Within DFT-r2SCAN, tetragonal Sc2TaGe2 in P4/mbm is found to have a per-atom electron population of the occupied Sc(3d) states of 1.9, a Sc 3d-band center vs. EF (occupied states) of -1.79 eV, a per-atom electron population of the occupied Ta(5d) states of 4.0, a Ta 5d-band center vs. EF (occupied states) of -1.56 eV, a per-atom electron population of the occupied Ge(4s) states of 1.3 and a Ge 4s-band center vs. EF (occupied states) of -8.91 eV. Within DFT-PBEsol, infinite-layer CaFeO2 in P4/mmm is found to have a n at 589 nm of 0.842 and a n at 193 nm of 1.953. Y4As3Te in Pmmm was studied in r2SCAN+rVV10, where its Te 5s-band center vs. EF (occupied states) equals -12.75 eV, its per-atom electron population of the occupied Te(5p) states equals 4.5 and its Te 5p-band center vs. EF (occupied states) equals -4.39 eV. NaCrSi2O6 in C2/c was studied in r2SCAN+U, where its Curie transition temperature equals 6.7 K, its mean-field ordering temperature equals 13 K, its Weiss temperature equals 13 K, its magnon band width equals 4.3 meV, its magnon stiffness equals 4.8 meV Å² and its exchange stiffness equals 0.06 pJ/m. In experiments on it, the Curie-Weiss temperature is -0.25 K (from the magnetic susceptibility, on a polycrystal). cubic ZrB12 (100) grown on hexagonal Ru (10-11), fit 3 was studied in r2SCAN+rVV10, where its work of separation equals 4.76 J m⁻², its minimum interfacial distance equals 1.96 angstrom and its ΔΦ (ZrB12 relative to Ru) equals -0.319 eV. Within DFT-PBEsol, La2O3 in R-3c is found to have a lowest zone-centre optic mode frequency (negative when imaginary) of 113.2 cm-1, a mean phonon thermal conductivity κph at a temperature of 300 K of 5.410 W/mK, a lattice thermal conductivity perpendicular to the c axis at 300 K of 5.861 W/mK, a lattice thermal conductivity κL along c at 300 K of 4.507 W/mK and a lattice thermal conductivity (κxx + κyy + κzz)/3 at 300 K with one isotope per element of 5.410 W/mK. monoclinic CaCu2Sn2 in C2/m was studied in r2SCAN-L, where its E_form equals -0.31 eV/atom. Within DFT-r2SCAN, a (021)-oriented orthorhombic Ca7Ge3N2 surface in Cmmm is found to have a γ_surf of 0.90 J m⁻². Within MACE-MPA-0+D3(BJ) (machine-learned potential), monoclinic Na2SrCaMg2Si2N6 in C2 is found to have an E_form of -1.06 eV/atom. Within DFT-r2SCAN, RbH2SeI in Pmma is found to have an E_form of -0.72 eV/atom. Within HSE06+SOC, conduction electrons in rhombohedral CdAlSbTe in R3m is found to have a maximum PF/τ at 300 K of 11 ×10¹⁰ W/(m K² s), a maximum PF/τ at 600 K of 42 ×10¹⁰ W/(m K² s) and a maximum PF/τ at 900 K of 90 ×10¹⁰ W/(m K² s). Within DFT-r2SCAN, orthorhombic La5Co2Zn2 in Cmce is found to have an optical reflectivity R at 450 nm of 57 %, an optical reflectivity R at 550 nm of 61 %, an optical reflectivity R at 633 nm of 62 % and an optical reflectivity R at 650 nm of 62 %. Within DFT-HSE06, monoclinic MnSn2O2Br2 in C2/m is found to have a calculated bandgap in the monolayer limit of 3.19 eV. KBC9N3F5 in P21/c was studied in DFT-r2SCAN, where its electron effective mass along [001] equals 0.92 m₀, its electron effective mass along the b axis equals 1.2 m₀ and its electron effective mass m* parallel to the reciprocal axis a* equals 4.9 m₀. monoclinic Ni5Te2O12 in C2 was studied in r2SCAN+U, where its ratio of bulk modulus to shear modulus equals 1.81, its longitudinal speed of sound equals 6.00 km/s, its transverse elastic wave velocity vt equals 3.39 km/s, its Debye-averaged speed of sound equals 3.77 km/s, its Debye temperature θD equals 500 K and its lower limit of lattice thermal conductivity equals 1.4 W/mK. trigonal AgMgRhF6 in P-31c was studied in DFT-r2SCAN, where its effective mass of electrons equals 7.00 m₀.